Calculated properties

| Compound | Space group | Case | Theory | Volume [Å³/atom] | experimental value |
|---|---|---|---|---|---|
| MgZn4InAlO8 | Pm | - | r2SCAN meta-GGA | 11.5 | - |
| Zr3S4Te2 | P-3m1 | P = 1.5 GPa | r2SCAN+rVV10 | 24.4 | - |
| Nb3V3AlSn | R3 | - | optB86b-vdW | 16.3 | - |
| Ta2Ru6C | Fm-3m | - | r2SCAN meta-GGA | 13.6 | - |
| RaSe2F10 | C2/c | - | r2SCAN+rVV10 | 14.4 | - |
| MgHgSn2As4 | I-4 | - | r2SCAN+rVV10 | 27.7 | - |
| RaGaAs | P3m1 | - | r2SCAN meta-GGA | 30.6 | - |
| InNi4 | Immm | FM ordering | DFT (PBEsol) | 12.2 | - |
| BeMgCd2Te4 | Cm | - | PET-OMAD-S (machine-learned potential) | 30.7 | - |
| Cu2CdGeS2Te2 | Ama2 | (100) biaxial strain, ε = +2.4% | r2SCAN meta-GGA | 24.7 | - |
| Dy2ScNbO7 | Imma | - | r2SCAN meta-GGA | 12.5 | - |
| TiSe2 | R-3m | - | r2SCAN+rVV10 | 22.4 | TiSe2 (P-3m1): volume 21.60 Å³/atom (diffraction) |
| Sr3Ge2O7 | I4/mmm | +1.5% uniaxial strain along [110] | r2SCAN meta-GGA | 12.3 | - |
| RbTi2(PO4)3 | R-3c | - | r2SCAN meta-GGA | 13.2 | volume 12.97 Å³/atom (295 K, diffraction) |
| Ca5AuSn4 | P4/mmm | - | r2SCAN meta-GGA | 26.9 | - |
| Sc2GaP | R-3m | - | DFT (PBEsol) | 19.4 | - |
| Ag2MnF6 | P42/mnm | - | r2SCAN+U | 14.6 | - |
| cubic spinel Zn2GeO4 | - | - | r2SCAN meta-GGA | 10.3 | Zn2GeO4 (R-3): volume 13.41 Å³/atom (diffraction) |
| La8Ti5ReO24 | R-3 | - | r2SCAN+U | 12.4 | - |
| Ca2AgCd | Fm-3m | - | SevenNet-0 (machine-learned potential) | 27.2 | - |
| Pt2CoAl3 | P4/mmm | - | WC | 13.4 | - |
| Ba2HfO4 | I4/mmm | - | DFT (PBEsol) | 16.4 | - |
| Ti7P3 | P63mc | - | r2SCAN meta-GGA | 15.2 | - |
| Ti2ZrZn3 | P4/mmm | - | r2SCAN+SOC | 16.2 | - |